Within LDA, LaPtIn3 (I4mm) (remark: doubtful: it includes the strain energy of another functional's geometry) is found to have a heat of formation of -0.6 eV atom⁻¹.
LaCu2Ga3 (P6/mmm) was studied in r2SCAN+SOC, where its heat of formation equals -0.5 eV atom⁻¹.
Within PBEsol, Hf2TaVC4 (Cmmm) is found to have a heat of formation of -0.7 eV atom⁻¹.
Within r2SCAN+rVV10, PdSbSe4 (C2/m) is found to have a heat of formation of -0.2 eV atom⁻¹.
Within HSE06, TiNb2Cr (P4/mmm) is found to have a heat of formation of 0.3 eV atom⁻¹.
Within r2SCAN, PbGe2Br6 (C2/m) is found to have a heat of formation of -0.8 eV atom⁻¹.
Within BLYP, terbium orthophosphate (I41/amd) is found to have a heat of formation of -3.1 eV atom⁻¹. Experiment gives it a formation enthalpy of -1969 kJ/mol (powder, 298.15 K, oxide-melt solution calorimetry).
Within r2SCAN, Ba3SrNi (Pm-3m) is found to have a heat of formation of 0.1 eV atom⁻¹.
GeAl2O4 (Ama2) was studied in r2SCAN, where its heat of formation equals -2.6 eV atom⁻¹.
Ni14RhGe (Amm2) was studied in r2SCAN, where its heat of formation equals 0.0 eV atom⁻¹.
YAg2Sb2 (Cmcm) was studied in r2SCAN, where its heat of formation equals -0.5 eV atom⁻¹.
Na2Ni2RuO6 (C2/m) was studied in r2SCAN+U, where its heat of formation equals -1.4 eV atom⁻¹.
Within LDA, Ti2CuAl3 (P63/mmc) (remark: doubtful: it includes the strain energy of another functional's geometry) is found to have a heat of formation of -0.4 eV atom⁻¹.
La2Pd4Al3Si (P-4m2) was studied in rVV10 (remark: doubtful: it includes the strain energy of another functional's geometry), where its heat of formation equals -0.8 eV atom⁻¹.
Within r2SCAN, PuCmFe4 (R-3m) is found to have a heat of formation of 0.0 eV atom⁻¹.
Ca3P2 (P63/mmc) was studied in HSE06 (remark: doubtful: two programs disagree under PBEsol), where its heat of formation equals -1.1 eV atom⁻¹. Measurements on Ca3P2 (phase not stated) find a formation enthalpy of -506.5 kJ/mol (298 K, relative to white phosphorus).
Within r2SCAN, tetragonal AGS is found to have a heat of formation of -0.6 eV atom⁻¹. Measurements on it find a formation enthalpy of -302.8 kJ/mol (298 K, EMF).
Within HSE06, FeCo3Ge (Cmcm) (remark: doubtful: it includes the strain energy of another functional's geometry) is found to have a heat of formation of -0.3 eV atom⁻¹.
Ni3Rh3Al2 (Pmmm) was studied in LDA, where its heat of formation equals -0.5 eV atom⁻¹.
Ba3BiSb2O9 (P-3m1) was studied in r2SCAN, where its heat of formation equals -2.2 eV atom⁻¹.
AuSn2 (Fm-3m) was studied in RPA@r2SCAN (remark: doubtful: it includes the strain energy of another functional's geometry), where its heat of formation equals 0.0 eV atom⁻¹. When AuSn2 (Pbca) is measured, the formation enthalpy is -10.14 kcal/mol (298.15 K).
SrPbSn2Se4 (P2/m) was studied in r2SCAN+rVV10, where its heat of formation equals -1.0 eV atom⁻¹.
Within PBEsol, Sr2Mg2ZnAu3Ga4 (Cm) is found to have a heat of formation of -0.5 eV atom⁻¹.
La2Ag3Au (Pmm2) was studied in PBEsol, where its heat of formation equals -0.4 eV atom⁻¹.